With HSE06, we obtain for monoclinic ReAu3Cu (No. 15) ((100) in-plane biaxial strain of -1%) (remark: doubtful) a mean atomic volume of 16.1 Å³ per atom.
With r2SCAN, we obtain for rhombohedral Cd4Hg3S6Se (No. 160) a mean atomic volume of 26.2 Å³ per atom.
Calculations on AlB2NSb2 (P3m1) with PET-MAD-S 1.6 (machine-learned potential) yield a mean atomic volume of 15.9 Å³ per atom.
With PBEsol, we obtain for orthorhombic AlIn (No. 51) a mean atomic volume of 21.3 Å³ per atom.
Calculations on tetragonal CaSc2Te4 (No. 97) with PET-OMat-S (machine-learned potential) yield a mean atomic volume of 34.3 Å³ per atom.
With r2SCAN, we obtain for rhombohedral Y3ThN3F2 (No. 160) a mean atomic volume of 14.9 Å³ per atom.
With r2SCAN+D3(BJ), we obtain for monoclinic C26H12F2N2O4 (No. 14) a mean atomic volume of 10.1 Å³ per atom. In experiments on it, the volume is 10.64 Å³/atom (295 K, diffraction).
Calculations on orthorhombic Ta3AgAu (No. 42) (Fmm2 ordering) with EAM (force field) (remark: doubtful: it relaxed to a cell whose proportions differ from the given one's by over 8%) yield a mean atomic volume of 18.2 Å³ per atom.
Calculations on Tb8CoGa3 (P63mc) with r2SCAN yield a mean atomic volume of 25.1 Å³ per atom.
With r2SCAN, we obtain for tetragonal PdCuGa4 (No. 140) a mean atomic volume of 15.8 Å³ per atom.
Calculations on BaLa2Ir (R3m) with r2SCAN yield a mean atomic volume of 40.8 Å³ per atom.
With r2SCAN+rVV10, we obtain for Sr3Ga3Al (C2/m) a mean atomic volume of 27.6 Å³ per atom.
Calculations on orthorhombic NbMoW6 (No. 59) (2:2 superlattice) with PBEsol yield a mean atomic volume of 15.8 Å³ per atom.
Calculations on BaSrS2O8 (R-3) with r2SCAN yield a mean atomic volume of 14.6 Å³ per atom.
Calculations on tetragonal Rh2Co3 (No. 139) (at p = 4 GPa) with MACE-MPA-0 (machine-learned potential) yield a mean atomic volume of 12.2 Å³ per atom.
Calculations on Magnéli phase W10O29 with SCAN yield a mean atomic volume of 13.8 Å³ per atom. Measurements on W10O29 (P2/m) find a volume of 13.67 Å³/atom (diffraction).
Calculations on tetragonal Mn3Au5 (No. 123) with PET-OMat-S (machine-learned potential) yield a mean atomic volume of 16.8 Å³ per atom.
Calculations on AlAg (P-3m1) (4 + 4 superlattice) with EAM (force field) yield a mean atomic volume of 17.1 Å³ per atom. Measurements on AlAg (R-3m) find a volume of 17.18 Å³/atom (diffraction).
Calculations on cubic NiSeTe (No. 198) (at p = 2.5 GPa) with SOGGA yield a mean atomic volume of 17.9 Å³ per atom.
With PBEsol, we obtain for orthorhombic SrNiRuSiGe (No. 44) (3:3 superlattice) a mean atomic volume of 17.4 Å³ per atom.
With rev-vdW-DF2, we obtain for monoclinic In3GaTeSe2S (No. 8) (Cm ordering, 50% unlike pairs) a mean atomic volume of 29.4 Å³ per atom.
With r2SCAN+rVV10, we obtain for monoclinic Cs6H2BrF3 (No. 12) a mean atomic volume of 31.4 Å³ per atom.
Calculations on tetragonal Ti4NbIn3 (No. 123) with r2SCAN yield a mean atomic volume of 18.5 Å³ per atom.
Calculations on orthorhombic Zn5Se2S2Te (No. 44) with PET-OMAD-S+D3(BJ) (machine-learned potential) yield a mean atomic volume of 21.3 Å³ per atom.
Calculations on rhombohedral carbon dioxide (CO2) (No. 167) (at p = 1 GPa) with rVV10 yield a mean atomic volume of 12.9 Å³ per atom. Measurements on CO2 (Pa-3) at ambient pressure find a volume of 14.82 Å³/atom (150 K, diffraction).
With PET-OMat-S (machine-learned potential), we obtain for tetragonal NbAlMo6 (No. 123) a mean atomic volume of 15.9 Å³ per atom.
With HSE06, we obtain for tetragonal SrGaAlTe4 (No. 125) a mean atomic volume of 33.4 Å³ per atom.
Calculations on orthorhombic Mo2PtNi (No. 25) with r2SCAN yield a mean atomic volume of 14.1 Å³ per atom.
Calculations on DyFeO3 orthoferrite with r2SCAN yield a mean atomic volume of 11.2 Å³ per atom. Measurements on it find a volume of 11.31 Å³/atom (293 K, diffraction).
Calculations on orthorhombic CdBeS2 (No. 33) with r2SCAN+rVV10 yield a mean atomic volume of 18.9 Å³ per atom.
Calculations on triclinic NiIn(BO3)2 (No. 2) with r2SCAN+U yield a mean atomic volume of 9.4 Å³ per atom.
With PET-OMat-S (machine-learned potential), we obtain for monoclinic NiPd5In4 (No. 12) a mean atomic volume of 19.2 Å³ per atom.